{"formula": "Pb2Ti4O9F2", "sg": "C2/m", "case": "-1% biaxial strain in the (010) plane", "xc": "PET-OMat-S (machine-learned potential)", "atomic volume [Å^3/atom]": 13}
{"formula": "CaRh6Si3As", "sg": "P-6m2", "xc": "r²SCAN", "atomic volume [Å^3/atom]": 15}
{"formula": "cubic BaSmPt₄", "sg": "F4̄3m", "xc": "optPBE-vdW", "atomic volume [Å^3/atom]": 21}
{"formula": "orthorhombic FrClF₄", "sg": "Immm", "xc": "r²SCAN", "atomic volume [Å^3/atom]": 20}
{"formula": "tetragonal ordered Sn₀.₅Ge₀.₅As", "sg": "I4̄2d", "xc": "LDA", "atomic volume [Å^3/atom]": 23}
{"formula": "C11b Cr2Al", "sg": "I4/mmm", "xc": "r²SCAN", "atomic volume [Å^3/atom]": 12}
{"formula": "tetragonal Zr₂Si", "sg": "I4/mcm", "xc": "PBEsol", "atomic volume [Å^3/atom]": 19, "experiment": "volume 19.29 Å³/atom (diffraction)"}
{"formula": "orthorhombic KAgO₂", "sg": "Pmmm", "case": "biaxial ε_∥ = -1%, (001) plane", "xc": "SCAN", "atomic volume [Å^3/atom]": 15}
{"formula": "trigonal In₄NAs₃", "sg": "P3m1", "xc": "r²SCAN+SOC", "atomic volume [Å^3/atom]": 25}
{"formula": "hexagonal Zr₄AlB₇", "sg": "P6̄m2", "xc": "r²SCAN", "atomic volume [Å^3/atom]": 11}
{"formula": "rhombohedral Ba₂YBiO₆", "sg": "R3̄", "xc": "r²SCAN", "atomic volume [Å^3/atom]": 16, "experiment": "Ba2YBiO6 (Fm-3m): volume 15.73 Å³/atom (diffraction)"}
{"formula": "Ni2Zr(CN2)N2", "sg": "P21/c", "xc": "r²SCAN+rVV10", "atomic volume [Å^3/atom]": 11}
{"formula": "half-Heusler MgCuSb", "sg": "F4̄3m", "xc": "PET-OMAD-S (machine-learned potential)", "atomic volume [Å^3/atom]": 19, "experiment": "volume 19.55 Å³/atom (diffraction)"}
{"formula": "AgCu2AsS4", "sg": "Pmn21", "xc": "r²SCAN", "atomic volume [Å^3/atom]": 19}
{"formula": "rhombohedral HgZn₆Se₇", "sg": "R3m", "xc": "PBEsol", "atomic volume [Å^3/atom]": 23}
{"formula": "orthorhombic MgNi₅P₂", "sg": "Immm", "xc": "PET-OMat-S (machine-learned potential)", "atomic volume [Å^3/atom]": 12}
{"formula": "orthorhombic Ca₄MgTe₄S", "sg": "Immm", "xc": "HSE06", "atomic volume [Å^3/atom]": 29}
{"formula": "Mn3CoSi", "sg": "P213", "xc": "PBEsol", "atomic volume [Å^3/atom]": 11}
{"formula": "Cs2NbF4", "sg": "I4/mmm", "xc": "r²SCAN", "atomic volume [Å^3/atom]": 20}
{"formula": "hexagonal Zr₆MoTe₂", "sg": "P6̄2m", "xc": "r²SCAN", "atomic volume [Å^3/atom]": 22}
{"formula": "tetragonal MgRh₃Zn₄", "sg": "P4/mmm", "xc": "r²SCAN", "atomic volume [Å^3/atom]": 14}
{"formula": "Ti3WN6", "sg": "P63/mcm", "xc": "r²SCAN", "atomic volume [Å^3/atom]": 11}
{"formula": "SiS2", "sg": "P3221", "case": "at 4.5 GPa", "xc": "PET-OMAD-S (machine-learned potential)", "atomic volume [Å^3/atom]": 19, "experiment": "SiS2 (I-42d) at ambient pressure: volume 21.34 Å³/atom (diffraction)"}
{"formula": "monoclinic KLiInI₃", "sg": "P2₁/m", "xc": "r²SCAN+rVV10", "atomic volume [Å^3/atom]": 41}